According to r²SCAN with the coupling to phonons, CaH<sub>6</sub>LiPd<sub>2</sub> (space group Fm-3m) has a r2SCAN Sommerfeld coefficient of 4.02 mJ/(mol K²). According to MACE-MPA-0+D3(BJ) (machine-learned potential), a free-standing 2D crystal of BiSbSeTe<sub>2</sub> (double layer, interlayer rotation 180°, Te at the Bi top site) has an interlayer binding energy E<sub>b</sub> of the two sheets of 0.421 J/m2. According to HSE06, NaCl-type SrTe has a total magnetic moment per atom of 0.00 μB/atom. At the r²SCAN+rVV10 level, BaBeB2O5 (space group C2) shows a D<sub>calc</sub> of 3.96 g/cm3, an energy relative to competing phases of 33 meV atom⁻¹ and a cohesive energy per atom of 6.60 eV/atom. According to AM05, TiOs (space group Pm-3m) (on the lattice of HfOs) has an electronic density of states near the Fermi level (within about 0.2 eV) of 0.226 states/eV per atom, a polycrystalline shear modulus in the Voigt-Reuss-Hill approximation of 89.65 GPa, an E<sub>Hill</sub> of 218.3 GPa, an elastic stiffness constant C<sub>11</sub> of 287.8 GPa, an elastic stiffness constant C<sub>12</sub> of 49.33 GPa and an elastic stiffness constant C<sub>44</sub> of 73.98 GPa. According to r2SCAN, PrMg3Te4 (praseodymium magnesium telluride) (space group P3m1) has a D<sub>calc</sub> of 4.46 g/cm3 and a Fermi-level density of states of 0.17 per eV per atom. According to HSE06, IrI3 (space group C2/m) has a calculated E<sub>g</sub> of 2.25 eV. In experiments on it, the band gap is 1.49 eV (powder, 295 K, diffuse reflectance). At the PBE level, Al<sub>3</sub>CeNi<sub>6</sub> (space group P6/mmm) shows a D<sub>calc</sub> of 6.77 g/cm3, an energy relative to competing phases of 139 meV atom⁻¹, a cohesive energy per atom of 4.74 eV/atom and a Fermi-level density of states of 0.79 per eV per atom.